Calculated properties

B-type Sc2O3
functional: r2SCAN
ΔE_f: -3.79 eV/atom
measured: Sc2O3 (Ia-3): formation enthalpy = -3.95 eV/atom (298 K)

BePH3 (C2)
functional: r²SCAN+rVV10
ΔE_f: -0.10 eV/atom

OsCr3 (Pm-3n)
functional: MACE-MPA-0 (machine-learned potential)
ΔE_f: 0.03 eV/atom

Cd3Be2S4Te (R3m)
functional: PET-OMat-S+D3(BJ) (machine-learned potential)
ΔE_f: -0.64 eV/atom

kesterite SnZnCu2S4
functional: r²SCAN+D3
ΔE_f: -0.57 eV/atom
measured: formation enthalpy = -468 kJ/mol (at 298 K, by reaction calorimetry from simple sulphides)

LaSr3Pd (I4mm)
functional: PBEsol
ΔE_f: -0.16 eV/atom

PtHfS2Se2 (Cm)
functional: vdW-DF-cx
remark: doubtful: it includes the strain energy of another functional's geometry
ΔE_f: -1.00 eV/atom

Au3NiLa2 (Pmm2)
functional: r2SCAN
ΔE_f: -0.72 eV/atom

Sb3Te2S2 (C2/m)
functional: r²SCAN+rVV10
ΔE_f: -0.09 eV/atom

HfZrCN (I-4m2)
functional: MACE-MPA-0 (machine-learned potential)
ΔE_f: -1.44 eV/atom

MnAs (P6_3/mmc)
functional: r2SCAN
ΔE_f: -0.41 eV/atom
measured: MnAs (kaneite, P63/mmc): formation enthalpy = -57.3 kJ/mol (single crystal, 298.15 K)

Ni2YP2 (P4/nmm)
functional: SCAN
remark: doubtful: it includes the strain energy of another functional's geometry
ΔE_f: -1.07 eV/atom

Ga2Zn7Sc3 (C2/m)
functional: r2SCAN
ΔE_f: -0.34 eV/atom

Cu2TiP (I4_1/amd)
functional: r2SCAN
ΔE_f: -0.63 eV/atom

Co2TlLiF8 (Cmmm)
functional: r²SCAN+U
ΔE_f: -2.36 eV/atom

TiAlS3 (P-1)
functional: r²SCAN+rVV10
ΔE_f: -1.38 eV/atom